Simulation summary

formula  symmetry  case  functional  remark  result  experiment
ZrCo₂BSi  I4mm  -  TM  -  mean atomic volume 12 Å³/atom  -
cubic yttrium sesquioxide  -  germanium–oxygen defect pair (Ge_{Y}–Oᵢ)  hybrid DFT (HSE06)  Ge_Y–O_i(-1) is lower with its parts further apart  M_tot (q = -1) 0 Bohr magnetons  -
hexagonal BaTiS3  P63/mmc  -  DFT (r2SCAN)  -  mean atoms-in-molecules (AIM) basin volume for Ba 26.6 Å3; mean atoms-in-molecules (AIM) basin volume for Ti 8.6 Å3; mean atoms-in-molecules (AIM) basin volume for S 27.0 Å3  -
Nb₄Rh  I4/m  -  DFT (PBEsol)  -  density of states within about 0.2 eV of the Fermi energy 0.720 states/eV per atom; VRH shear modulus G 71.12 GPa; Young's modulus (Voigt–Reuss–Hill average) 191.4 GPa; stiffness matrix element C11 310.1 GPa; stiffness matrix element C12 156.1 GPa; stiffness matrix element C13 155.3 GPa  -
LaP5  P21/m  -  DFT (r2SCAN)  -  m_e* 0.52 m_e  -
MgHgTe₂  I4̄2d  -  first-order quasi-harmonic phonons in HSE06 (with r2SCAN's k-mesh correction)  -  mean atomic volume at 300 K from the HSE06 hybrid functional with lattice vibrations included 34.92 Å³/atom; fraction of the positive contribution to thermal expansion canceled by modes with negative Grüneisen parameters at 300 K (HSE06) 33 %  -
TaNb3W3Mo  R3m  neutral Nb-on-W antisite (next to 1 Mo, 4 Nb, 3 Ta and 6 W), 32-atom cell, from the pure elements  WC  doubtful: it includes the strain energy of another functional's geometry  E_form 0.1 eV  -
AgS₂  Fmmm  2D form, 3 layers thick  MVS  -  density of states within about 0.2 eV of the Fermi energy 0.114 states/eV per atom  -
Ni₃BrCl₇  Cm  -  hybrid DFT (HSE06)  -  magnitude of the largest Ni magnetic moment within atomic spheres 1.65 Bohr magnetons; magnitude of the largest Cl magnetic moment within atomic spheres 0.16 Bohr magnetons; magnitude of the largest Br magnetic moment within atomic spheres 0.15 Bohr magnetons  -
Hf3ZrCrFeAl6  P3m1  -  DFT (r2SCAN)  -  bulk modulus 124 GPa  -
FeCoPd4Be6  P4/mmm  -  DFT (r2SCAN)  -  formation enthalpy -0.4 eV per atom  -
manganese(II) metasilicate clinopyroxene  -  -  PBE+D3  D3 may have made this false  mean atomic volume 12 Å³/atom  volume 11.39 Å³/atom (diffraction)
UVO5  Pbcm  -  r2SCAN+U  -  largest on-site spin moment (sphere-integrated) 0.88 Bohr magnetons  -
Ag₂InBS₄  I4̄  T = 300 K  DFT (r2SCAN)  -  κ_lat 0.64 W/(m K); isotopically pure lattice thermal conductivity 0.65 W/(m K); κ_lat (grain size 100 nm) 0.59 W/(m K); lattice heat diffusivity 0.36 mm²/s; ρc_v 1.78 MJ/(m³ K); heat-capacity-weighted anharmonic phonon linewidth as a percentage of frequency 4.1  -
NiAs-type MnSb  P63/mmc  (0001) surface, ending in half a plane of Sb over Mn  DFT (r2SCAN)  -  surface energy σ 0.9 J m-2  -
CrNi₇As₂Te₂  I4/mmm  -  DFT (r2SCAN)  -  g(E_F) 0.92 per eV per atom  -
Ga₈O₅(BO₄)(BO₃)₃  Cm  -  DFT (r2SCAN)  -  B/G 2.06; longitudinal elastic wave velocity (v_l) 7.41 km s⁻¹; shear-wave speed c_s 4.02 km s⁻¹; average sound velocity 4.49 km s⁻¹; θ_Debye 596 K; minimum lattice thermal conductivity 1.7 W/(m K)  -
In₃Sb₅O₁₂  I4̄3m  -  DFT (r2SCAN)  -  m_e* 1.10 m_e  -
Zn6PdO8  Fm-3m  -  hybrid DFT (HSE06)  -  net spin moment 0.0 Bohr magnetons per atom  -
MoSSe  -  2D form  optB88-vdW  -  mean 2D Young's modulus 112.0 N/m  -
Mn6Ga2N  P4/mmm  -  DFT (r2SCAN)  -  mean atomic volume 14 Å³/atom  -
WTiC₂  Amm2  -  DFT (PBEsol)  -  density of states within about 0.2 eV of the Fermi energy 0.574 states/eV per atom; VRH shear modulus G 153.8 GPa; Young's modulus (Voigt–Reuss–Hill average) 394.3 GPa; ν (Hill average) 0.281; polycrystalline longitudinal sound velocity 7.022 km s⁻¹; transverse sound velocity v_t of the polycrystalline aggregate 3.873 km s⁻¹  -
γ-copper monoiodide  -  -  HSEsol  -  formation enthalpy -0.4 eV per atom  formation enthalpy -16.4 kcal/mol, or -0.356 eV/atom (298 K)
Y₆NpO₁₂  R3̄  -  r2SCAN shifted to the HSE06 gap  -  refractive index for 589 nm light polarised normal to the c axis 2.03; real part of the refractive index for E ∥ c at 589 nm 1.97  -